SnIrKH6 (space group R3m, rhombohedral) by r2SCAN meta-GGA → calculated smallest direct band-gap energy Eg,dir 1.99 eV
zinc-blende ZnSe (space group F-43m, cubic), uniaxial strain ∥ [111]: +1% by Stillinger-Weber (force field) → average volume per atom 22.9 Å³ per atom; vs experiment: unstrained ZnSe (F-43m): volume = 22.76 Å³/atom (diffraction)
SnHfS2Se2 (space group Pm, monoclinic), 2D sheet, thickness of 2 layers by PBE+D3(BJ) → cleavage energy 0.37 J/m^2
CsSbTeO6 (space group Imma, orthorhombic) by r2SCAN meta-GGA → net magnetization 0.00 μB/atom
MnRuAs (space group P-62m) by r2SCAN meta-GGA → ρ 8.66 g/cm3, formation energy ΔEcp relative to the most competing phases -83 meV per atom, cohesive energy 4.52 eV atom⁻¹, N(EF) 0.20 per eV per atom
Ta4SiSb2I2 (space group C2/m, monoclinic) by r2SCAN+rVV10 → ρ 8.81 g/cm3, formation energy ΔEcp relative to the most competing phases 241 meV per atom, cohesive energy 5.40 eV atom⁻¹, N(EF) 0.35 per eV per atom
BaTa2O11As2 (space group R-3m, rhombohedral) by DD-r2SCANH with spin-orbit coupling → calculated E_gap 5.69 eV
ZrIn3N4 (space group Pm-3m) by DFT (PBEsol) → ρ 8.055 g/cm3, avg. NN distance rNN 2.331 Å, unit-cell parameter a 4.663 Å, mean interatomic distance between zirconium and its 6 nearest neighbouring atoms 2.331 Å, mean interatomic distance between indium and its 6 nearest neighbouring atoms 2.331 Å
ZrV2Sn (space group Fm-3m), double counting: following, kelvin: 600 by PBEsol+DMFT at 600 K → proportion of states on the magnetic ions at the poorer edge of the DMFT band gap, defined as 0 if the gap is absent or set by a broad band 0.0 %
TaTiN3 (space group R3c, rhombohedral) by r2SCAN meta-GGA → calculated smallest direct band-gap energy Eg,dir 1.52 eV
SnPd5As (space group P4/mmm, tetragonal) by isotropic Eliashberg theory in PBEsol → isotropic Eliashberg Tc 0.0 K
CdSi(BO3)2 (space group R-3) by r2SCAN meta-GGA → εs 8.8